DFT results

Mg4NF5 [Cmmm] | r2SCAN+rVV10 | net magnetization: 0.00 μ_B/atom
CsAu [Pm-3m], uniaxially strained by -2.4% along [001] | PBE | theoretical bandgap energy: 0.85 eV; vs observed: unstrained CsAu (Pm-3m): band gap = 2.5 eV